Computed values

HSE06 hybrid DFT run on orthorhombic Ga2AlN3 (space group Imm2) finished: calculated band-gap energy = 3.77 eV [experiment: Ga2AlN3 (alloy, P63mc): band gap 4.09 eV (film, photoluminescence peak)]
HSE06 hybrid DFT run on monoclinic CaUGe2O7 (space group C2) finished: calculated band-gap energy = 3.14 eV
HSE06 hybrid DFT run on FeC2 (space group Cmmm), on the lattice of FeB2 finished: calculated band-gap energy = 0.00 eV
HSE06 hybrid DFT run on rhombohedral BiCu3Se3 (space group R-3) finished: calculated band-gap energy = 1.30 eV
HSE06 hybrid DFT run on monoclinic K3Ba2NpS6 (space group C2/m) finished: calculated band-gap energy = 1.75 eV
HSE06 hybrid DFT run on Ti4NbCN4 (space group I4/mmm), (110) surface, 8.5 Å film finished: calculated band-gap energy = 0.00 eV
WC run on monoclinic YSbV2O8 (space group P2) finished: calculated band-gap energy = 2.33 eV
B3LYP run on orthorhombic K2Li2TiSe4 (space group C222), shear strain of +0.75% between the [100] and [001] directions finished: calculated band-gap energy = 3.08 eV
HSE06 hybrid DFT run on Ga1.5Fe0.5O3 (space group R-3c), randomly mixed alloy finished: calculated band-gap energy = 3.68 eV [experiment: Fe0.5Ga1.5O3 (alloy, C2/m): band gap 2.78 eV (film, doped, optical transmission)]
HSE06 hybrid DFT run on Cs2KInAs2 (space group Ibam) finished: calculated band-gap energy = 1.44 eV
r2SCAN meta-GGA run on orthorhombic Zn2ZrO4 (space group Pmn21) finished: calculated band-gap energy = 1.24 eV
HSE06 hybrid DFT run on tetragonal NbWB2 (space group I41md) finished: calculated band-gap energy = 0.00 eV